formula, space group, system, method, remark, static k value, experimental value
zinc tetracyanonickelate, I-4m2, -, r2SCAN, -, 3.7, -
ilmenite-type lithium metaarsenate, R-3, -, PBE, -, 11.2, -
NbRbS2, P63/mmc, -, r2SCAN, -, 12.1, -
alpha-lithium metaborate, -, -, r2SCAN+rVV10, -, 5.2, -
FH4N Ih, -, +0.5% equibiaxial strain in (0001), r2SCAN, -, 4.1, -
K2SiF6, Fm-3m, -1% biaxial strain in the (111) plane, LDA, -, 4.7, -
Dy3GaO6, Cmc21, -, r2SCAN, -, 13.3, -
HoVO4, I41/a, -, r2SCAN, -, 15.4, "HoVO4 (I41/amd): static permittivity 13.3 (polycrystal, microwave dielectric measurement)"
MgHg2ZnS4, I-42m, -, r2SCAN, -, 13.6, -
ZnTe, F-43m, +1.6% uniaxial strain along [001], PBE, doubtful, 12.2, "unstrained ZnTe (zincblende, F-43m): static permittivity 10.1 (single crystal)"
AsCuK2, Cmcm, 3 GPa, PBE, doubtful, 10.5, -
indium titanate, Imm2, -, r2SCAN, -, 10.4, -
ClISn, P21/m, -, r2SCAN+rVV10, -, 39.2, -
AsKSn, P63mc, -, r2SCAN, -, 11.4, -
thorium silicate, P21/c, -, r2SCAN, -, 17.5, -
Na2Sb2Th, P-3m1, -, r2SCAN+rVV10, -, 20.2, -
ordered Mg0.5Zn0.5Se, P3m1, "+1.6% (0001) biaxial strain, out-of-plane dimension fixed", PBEsol, -, 9.2, -
ordered Ga0.5Al0.5N, R3m, -, PBE, -, 9.6, -
RbTe4, P21/c, -, r2SCAN+rVV10, -, 24.2, -
HgZnTe2, R3m, -, r2SCAN+rVV10, -, 15.7, -
ordered Mg0.5Cd0.25Zn0.25S, Pm, -, PBE, -, 8.1, -
AgI3Rb2, P-3m1, -, PBEsol, -, 9.3, -
CsLi2BN2, I4/mmm, -, PBEsol, -, 15.2, -
K2SiO3, Cmcm, -, r2SCAN+rVV10, -, 5.6, -
Li2CAs2, I4/mmm, -, PBEsol, doubtful, 19.8, -
Li2Pb2Te3, R-3m, -, r2SCAN, -, 63.4, -
α-quartz SiO2, P3221, -1.5% biaxial strain in the (0001) plane, PBEsol, -, 4.7, "unstrained SiO2 (quartz, P3121): static permittivity 4.52"
Cs2AgSbBr6 double perovskite, Fm-3m, -, PBEsol, -, 14.8, -
ordered TaPdGa0.5Al0.5, P-4m2, -, HSE06, -, 28.3, -
silver bifluoride, R-3m, -, PBE, -, 8.0, -
GeHfO8Sn2, Immm, -, PBE, doubtful, 19.5, -
vanadium pentoxide, Cc, -, r2SCAN, -, 24.9, V2O5 (Pmmn): static permittivity 13.8